## C₁₆H₁₃ClINO (P1̄, #2)
HSE06 hybrid DFT results
computed Eg: 3.67 eV

## delafossite AgInO2 (R-3m), -3% uniaxial strain along [11-20]
DSH results
computed Eg: 2.29 eV
observed: unstrained AgInO2 (R-3m): optical gap = 1.9 eV (optical onset)

## Sr₂HgO₂Cl₂ (C2/m, #12), biaxially strained by +0.5% in the (001) plane
B3PW91 results
computed Eg: 5.26 eV

## Si₅CSn₄ (R3m, #160), biaxially strained by +1% in the (112̄0) plane
DFT-LDA results
computed Eg: 0.00 eV

## Sr₂CuO₂I (R3̄m, #166), ε_biax = -2.4% in the (0001) plane, all other strains zero
WC results
computed Eg: 2.56 eV

## Ca₃SnTe₄ (P4/mmm, #123)
HSE06 hybrid DFT results
computed Eg: 0.97 eV

## ordered Cd₀.₁₂₅Mg₀.₈₇₅S₀.₇₅Se₀.₂₅ (P3m1, #156), ε_biax = +3% in the (0001) plane, all other strains zero
HSE06 hybrid DFT results
computed Eg: 3.28 eV

## RuPt₂Al₄ (R3̄m, #166), ε_[0001] = -1%, uniaxial
HSE12s+SOC results
computed Eg: 0.00 eV

## Cu2ZnGeTe3S (Cm)
HSE06 hybrid DFT results
computed Eg: 0.49 eV

## K₄CdF₆ (R3̄c, #167)
HSE06 hybrid DFT results
computed Eg: 6.83 eV

## BiSbO₅ (P2₁2₁2₁, #19)
HSE06 hybrid DFT results
computed Eg: 1.87 eV

## Sr₃Al₂HfO₈ (P3̄m1, #164)
r2SCAN meta-GGA results
computed Eg: 4.35 eV

## Y₂FeMoO₆ (P2₁/c, #14)
r2SCAN+U results
computed Eg: 1.43 eV

## orthorhombic InVO₄, under +2.25% shear between [010] and [001]
SCAN+rVV10 results
computed Eg: 3.50 eV

## Mg3BN3 (P4/mmm), +1.6% biaxial strain in the (001) plane, other dimensions held
HSE06 hybrid DFT results
computed Eg: 1.24 eV

## Ta₂CoAl₃ (R3̄m, #166), under uniaxial strain of +1% in the [112̄0] direction, other dimensions fixed
r2SCAN meta-GGA results
computed Eg: 0.00 eV

## SrRhSn (P4/nmm, #129)
r2SCAN+rVV10 results
computed Eg: 0.00 eV

## NiIr₃O₆ (P2/m, #10)
r2SCAN meta-GGA results
computed Eg: 0.00 eV

## Cs6AgBr5 (C2/m)
HSE06 hybrid DFT results
computed Eg: 3.11 eV

## Ba₆Al₄(B₆O₁₃)(B₆O₁₄)(BO₃)₂ (P1̄, #2)
PBE0 results
computed Eg: 7.01 eV

## RuGe₀.₆₂₅Si₀.₃₇₅ (P2₁3, #198), statistically disordered mixed crystal
HSE06 hybrid DFT results
computed Eg: 0.64 eV

## AgAsSe₂ (R3̄m, #166), structure relaxed at the r²SCAN level
GLLB-SC results
computed Eg: 0.15 eV
observed: AgAsSe2 (rocksalt (B1), Fm-3m): band gap = 0.9 eV

## RhGeSe (P2₁, #4)
HSE06 hybrid DFT results
computed Eg: 0.68 eV

## Pb₄MgS₅ (R3̄m, #166)
HSE06 hybrid DFT results
computed Eg: 0.71 eV

## Mn₃WO₆ (R3̄, #148)
HSE06 hybrid DFT results
computed Eg: 2.70 eV

## YWN₃ (Pm, #6), ε_biax = +2.4% in the (001) plane, all other strains zero
r2SCAN meta-GGA results
computed Eg: 1.45 eV

## SrSn₃Ti₄O₁₂ (Amm2, #38), at a pressure of 12 GPa
evGW0@PBEsol results
computed Eg: 2.94 eV

## C₈H₆N₄O₂ (P2₁/c, #14)
r2SCAN+rVV10 results
computed Eg: 3.39 eV

## tetragonal rutile SnO₂
HSEsol results
computed Eg: 3.07 eV
observed: band gap = 3.6 eV (n-type)

## K₂CrRh₂S₆ (C2/m, #12)
HSE06 hybrid DFT results
computed Eg: 0.00 eV

## ZrNb₂MoS₈ (P3m1, #156)
PBEsol+DMFT results
computed Eg: 0.00 eV

## LaZn₃ (P6₃/mmc, #194), lattice fixed to that of LaAl₃
HSE06 hybrid DFT results
computed Eg: 0.00 eV